At the HSE06 level, orthorhombic TlCuHfSe3 in Cmcm, orthorhombic shows a calculated band-gap energy of 1.2 eV.
At the HSE06@PBE level, cubic Ca2AuN in Fm-3m, cubic (10 GPa) shows a calculated band-gap energy of 0.9 eV.
At the r2SCAN+rVV10 level, monoclinic KV2S4 in P2/m, monoclinic shows a calculated band-gap energy of 0.0 eV.
At the DD-r2SCANH with spin-orbit coupling level, trigonal BaGeTeO6 in P312, trigonal shows a calculated band-gap energy of 6.7 eV.
At the GW (G0W0 from PBE) level, rock-salt LiCl shows a calculated band-gap energy of 9.0 eV. When LiCl (Fm-3m) is measured, the band gap is 9.4 eV.
According to r2SCAN+D4, rhombohedral Ag3Au3Sb2 in R3m, rhombohedral (4 GPa) has a calculated band-gap energy of 0.0 eV.
At the rev-vdW-DF2 level, trigonal Ta2Nb2BC(10-10) surface in P-3m1, trigonal (8.1 Å thick film) shows a calculated band-gap energy of 0.0 eV.
At the r²SCAN level, trigonal BaMg2Bi2 in P-3m1, trigonal shows a calculated band-gap energy of 1.1 eV.
According to HSE06, orthorhombic BiMg2VO6 in Cmcm, orthorhombic has a calculated band-gap energy of 4.7 eV.
At the HSE06 level, hexagonal MnS in P6_3/mmc, hexagonal shows a calculated band-gap energy of 2.2 eV.
According to HSE06, tetragonal Cs2SnGeI6 in P4/m, tetragonal has a calculated band-gap energy of 1.0 eV. Experimentally, Cs2SnGeI6 (alloy, R3m) has a band gap of 1.5 eV (film, optical absorption).
At the GGA-PBE level, NbMoCo4 in F-43m (-2.4% biaxial strain in the (001) plane) shows a calculated band-gap energy of 0.0 eV.